Calculated properties

With HSE06, we obtain for Ir10NiAg (space group No. 139) a calculated E_g of 0.0 eV.

Calculations on triclinic Mg2V2O7 (+0.5% uniaxial strain along [010]) with HISS (remark: doubtful: the cell isn't fully relaxed) yield a calculated E_g of 5.4 eV.

Calculations on NbWSSe3 (space group No. 156) (at 2 GPa) with HSE06+D3(BJ) yield a calculated E_g of 0.0 eV.

Calculations on Sn3Ge2 (space group Cm) (+3.6% shear strain between [100] and [010]) with HSE06 yield a calculated E_g of 0.0 eV.

With HSE06, we obtain for TlBa2PuO6 (space group No. 12) a calculated E_g of 2.1 eV.

Calculations on MnRh2In (space group No. 123) (+2% biaxial strain in the (001) plane, other dimensions held) with HSE06 yield a calculated E_g of 0.0 eV.

With rSCAN, we obtain for Pb7Sn2 (space group No. 162) a calculated E_g of 0.0 eV.

Calculations on ZrNbW2Ge2 (space group No. 99) (on the lattice of ZrNbV2Ge2) with HSEsol yield a calculated E_g of 0.0 eV.

Experiment gives Mg3As2 (cubic, Ia-3) a band gap of 2.6 eV. With HSE06, we obtain for trigonal Mg3As2 a calculated E_g of 1.5 eV.

Calculations on Na3SmTm2Se6 (space group C2/m) with HSE06 (remark: 4f levels left out) yield a calculated E_g of 2.6 eV.

Experiment gives unstrained AgCd2GaSe4 (Pmn21) a band gap of 1.7 eV (293 K, optical absorption edge). Calculations on AgCd2GaSe4 (space group Cm) (+2% biaxial strain in the (010) plane, other dimensions held) with BLYP yield a calculated E_g of 0.0 eV.

Calculations on HfClI3 (space group No. 186) (on the lattice of TiClI3) with HSE06+D3 yield a calculated E_g of 4.0 eV.